Calculated properties

Ca5Ge2P6 (space group Pbam), 600 K | r²SCAN | median speed of the phonons responsible for heat conduction along the hardest heat-flow direction 2.2 km s⁻¹ | median relaxation time τ of the heat carriers in the most thermally resistive direction 4.2 ps
La3Co (space group Pnma) | r²SCAN | mean atomic volume 29.9 Å3/atom
NiFe2I8 (space group C2/m) | r²SCAN+U+rVV10 | average Bader volume of Ni 12.8 Å3 | average Bader volume of Fe 14.0 Å3 | average Bader volume of I 45.5 Å3
β′-arsenic tritelluride | HSE | intrinsic carrier concentration at 300 K 7e+13 per cm³ | intrinsic carrier concentration at 600 K 1.3e+17 per cm³ | intrinsic carrier concentration at 900 K 2.6e+18 per cm³
ScMoO4 (space group Pbcn) | HSE | high-frequency dielectric constant 6.04 | refraction index 2.46 | birefringence 0.264 | sub-bandgap reflectance 0.178 | electronic polarizability 10.4 Å³ per formula unit
Ba2PdCuP2 (space group P-6m2) | r²SCAN | absorption cross section per unit volume of a small sphere in water from 400 to 700 nm 18 μm²/μm³ | absorption cross section per unit volume of a small sphere in water from 700 to 1350 nm 10 μm²/μm³
Ruddlesden-Popper distrontium iridium tetroxide | r²SCAN | calculated density 7.37 g cm⁻³
Rh3Se2 (space group C2/c) | r²SCAN | theoretical VBM–CBM gap 0.00 eV
C20H10BF2N3S4 (space group P-1), F monovacancy (VF), Wyckoff position 2i (0.4, 0.78, 0.13), chemical potentials set by the decomposition products | r²SCAN+rVV10 with HSE06 band edges | formation energy E_f of the defect with charge 0 for a Fermi level at the top of the valence band 1.37 eV
zinc-blende boron phosphide, Si dopant on a P site (SiP), Δμ at the growth limit of lowest defect ΔH_f | r²SCAN with HSE06 band edges | defect formation energy E^f for a mid-gap Fermi level 0.77 eV
Sr4Bi3 (space group I-43d) | r²SCAN+rVV10 | absorption cross section per unit volume of a small sphere in water from 400 to 700 nm 8.4 μm²/μm³ | absorption cross section per unit volume of a small sphere in water from 700 to 1350 nm 8.6 μm²/μm³
BaCaMgSb2 (space group Cmc21), CB electrons | r²SCAN+SOC (remark: The undoped crystal's own electrons and holes change the coefficient by 10 μV/K or more up to 10¹⁸ per cm³ at 600 K and up to 10¹⁹ at 900 K, and the second set's often at heavier doping and lower temperature too. Those values hang on the gap, and on giving electrons and holes the same relaxation time. r2SCAN usually makes a gap too narrow. HSE06 gives these bands a gap of 0.63 eV) | Seebeck coefficient at 900 K and a carrier concentration of 1e+18 cm⁻³ -173 μV K⁻¹ | Seebeck coefficient at 900 K and a carrier concentration of 1e+19 cm⁻³ -318 μV K⁻¹ | Seebeck coefficient at 900 K and a carrier concentration of 1e+20 cm⁻³ -162 μV K⁻¹ | Seebeck coefficient at 900 K and a carrier concentration of 1e+21 cm⁻³ -73 μV K⁻¹
BeAg2SnSe4 (space group I-42m) | PET-OMat-S (machine-learned potential) | lowest optical phonon frequency at Γ (imaginary shown as negative) 40.60 cm⁻¹
zincospiroffite (Zn2Te3O8), Te self-interstitial (Te_{i}) | r²SCAN with HSE06 band edges (remark: further charges may be stable) | transition level ε(4+/2+) measured from the VBM 1.64 eV | transition level ε(4+/2+) measured down from the CBM 3.11 eV | transition level ε(2+/0) measured from the VBM 2.23 eV | transition level ε(2+/0) measured down from the CBM 2.52 eV | transition level ε(0/−) measured from the VBM 3.10 eV | transition level ε(0/−) measured down from the CBM 1.65 eV
Sc4Co3In (space group P4/mmm) | r²SCAN | average interband ε₂ between 800 and 2500 nm 22
CsOH·2H2O (space group Pca21), interstitial Cs | r²SCAN with HSE06 band edges | number of unpaired spins in charge state +1 0.00 | number of unpaired spins in charge state 0 1
Zr2Ni9Cu (space group P4/mmm) | r²SCAN+SOC | anisotropy constant K 0.12 MJ/m³ | magnetocrystalline energy 0.10 meV per magnetic atom | spin magnetization μ₀M 0.14 T
CaScMg2Au4 (space group R-3m) | r²SCAN | modulus of elasticity in shear 25.0 GPa | Young's modulus of elasticity 67.5 GPa | Poisson's ratio σ 0.35 | calculated density 9.78 g cm⁻³ | bulk modulus B 72.8 GPa | universal anisotropy 0.64
Bi2SiO5 (bismuth metasilicate) (space group Cmc21), F dopant on an O site (FO), on the 8b lattice site at 0.25, 0.49, 0.22 | r²SCAN with HSE06 band edges | transition level ε(+/0) measured from the VBM 3.59 eV | transition level ε(+/0) measured down from the CBM 0.43 eV
ordered Zr0.75Ti0.25Te2, As dopant on a Te site (AsTe) (next to 1 Ti and 2 Zr) in a sheet, 1-in-24 replacement | GGA-PBEsol (remark: doubtful) | energy of substitution 0.76 eV
tetragonal cesium superoxide | BLYP | mean atomic volume 25.9 Å3/atom; vs experiment: volume 24.55 Å³/atom (diffraction)
Hf2TiPd9 (space group P4/mmm) | r²SCAN | nearest-neighbour spacing d(Pd–Pd) 2.76 Å | shortest Ti–Pd distance 2.76 Å | shortest Hf–Pd distance 2.80 Å
ScCu4Zn (space group F-43m) | rev-vdW-DF2 | formation enthalpy -0.22 eV per atom
double perovskite Sr2LuNbO6, 300 K | r²SCAN | phonon frequency below which 50% of the heat is carried for a grain size of 100 nm 73 cm⁻¹ | phonon frequency below which 90% of the heat is carried for a grain size of 100 nm 226 cm⁻¹